1. BaPtP2O7 (Pnma): r2SCAN electrons per atom (filled shells, Ba 5p) 6.0, band centre from the valence band top (filled shells, Ba 5p) -13.09 eV, electrons per atom (filled shells, Pt 5d) 8.4, band centre from the valence band top (filled shells, Pt 5d) -3.06 eV, electrons per atom (filled shells, P 3p) 1.0, band centre from the valence band top (filled shells, P 3p) -7.89 eV
2. NbTiSc2N4 (P2/m, No. 10): r2SCAN nearest neighbours (Ti–N) 2.16 Å, nearest neighbours (Nb–N) 2.18 Å, nearest neighbours (Sc–N) 2.21 Å
3. Mo4NbSc (F-43m, No. 216): r2SCAN unscreened plasma energy of free electrons 4.79 eV, lowest plasmon 10.58 eV, sunlight absorbed by an opaque piece 36 %, daylight through a 10 nm film 10 %, mean interband ε2 from 800 to 2500 nm 41
4. Eu2NaO3 (Immm, No. 71): r2SCAN net magnetic moment 2.17 μB per atom
5. NiCoTaSi3 (R3m, No. 160), (11-20)-oriented surface, 3.9 Å thin film: LDA (remark: doubtful: it includes the strain energy of another functional's geometry) surface energy 2.39 J/m²
6. ZnBi2Te (R3m), on the lattice of ZnSb2Te: PBEsol+D3 bulk modulus 58 GPa
7. SnHf2As3 (P-4m2, No. 115), keeping the Hf2GeAs3 lattice: LDA density of states within about 0.2 eV of the Fermi level 0.262 states/eV per atom
8. AuMgCsSe2 (Cmme, No. 67): r2SCAN+rVV10 distance to the next valence band 0.15 eV
9. La2Ni17 (P6/mmm): r2SCAN net magnetic moment 0.44 μB per atom
10. SnCaSr2Se4 (P2/m, No. 10), mobile electrons: r2SCAN+SOC Seebeck coefficient at 300 K (doping 1e+18 per cm³) -496 μV/K, Seebeck coefficient at 300 K (doping 1e+19 per cm³) -305 μV/K, Seebeck coefficient at 300 K (doping 1e+20 per cm³) -149 μV/K, Seebeck coefficient at 300 K (doping 1e+21 per cm³) -41 μV/K
11. Ni14CoPt (Amm2, No. 38): EAM (force field) (remark: without LO-TO splitting) highest zone-center phonon frequency 314 cm⁻¹
12. HgCd3S4 (P-43m), S on Cd's site: r2SCAN+rVV10 with HSE06 band edges (remark: further charges may be stable) zero phonon line (electron capture at charge +1) 0.88 eV, relaxation energy (electron capture at charge +1) 0.45 eV, mean phonon energy (electron capture at charge +1) 22 meV, classical barrier to nonradiative capture (electron capture at charge +1) 0.11 eV, emission peak if radiative (electron capture at charge +1) 0.44 eV, emission width at 300 K (electron capture at charge +1) 0.37 eV
13. ScGe2 (Cmcm, No. 63), +2% biaxial strain parallel to (001): HSE12s theoretical band gap 0.00 eV [experiment: unstrained ScGe2 (Cmcm): band gap = 0 eV (a metal, no gap)]
14. MoY6O12 (R-3, No. 148), inner-shell 3d electrons of Y atoms, reference: yttrium, in space group 194: r2SCAN binding energy from the valence band top 154.64 eV, binding energy shift -1.16 eV, initial state part of the shift -3.49 eV, screening part of the shift 2.33 eV
15. PdIr15Fe4 (P4/mmm, No. 123): r2SCAN electrons per atom (filled shells, Fe 3d) 6.5, band centre from the Fermi level (filled shells, Fe 3d) -3.53 eV, electrons per atom (filled shells, Ir 5d) 7.9, band centre from the Fermi level (filled shells, Ir 5d) -3.50 eV, electrons per atom (filled shells, Pd 4d) 9.1, band centre from the Fermi level (filled shells, Pd 4d) -4.03 eV
16. RhNiHfMg (F-43m, No. 216): r2SCAN bulk modulus 152 GPa
17. MgCa2Li4Si2N6 (C2/m, No. 12): r2SCAN+rVV10 depth of the self-trapped hole's level 1.20 eV, hole self-trapping energy 0.379 eV
18. La4O4Se3 (Amm2, No. 38): r2SCAN shear modulus 31.5 GPa, Young's modulus 83.7 GPa, Poisson ratio 0.33, density 6.10 g/cm³, hydrostatic bulk modulus 80.2 GPa, universal anisotropy index 3.2 [experiment: density = 6.19 g/cm³ (single crystal, directly measured density)]
19. PdMoN4H12O4 (I4_1/amd, No. 141): r2SCAN+rVV10 nearest neighbours (N–H) 1.03 Å, nearest neighbours (Mo–O) 1.77 Å, nearest neighbours (Pd–N) 2.04 Å
20. Sr3YbMn2O8 (Amm2): r2SCAN+U mean Bader charge (Sr) 1.59 e, mean Bader charge (Yb) 2.00 e, mean Bader charge (Mn) 1.92 e, mean Bader charge (O) -1.32 e
21. Al9Mg2La (R-3m, No. 166): r2SCAN volume 19.2 Å³ per atom
22. orthorhombic NiSi(011)/rhombohedral YOF(0001): r2SCAN+rVV10 (remark: this method failed a lab check: work of separation) work of separation 0.443 J/m²
23. MoScN3 (Ama2, No. 40): rev-vdW-DF2 mean electron effective mass 1.00 electron masses
24. 6H-SiC(0001) with a PtSi overlayer: r2SCAN interface energy 1.29 J/m²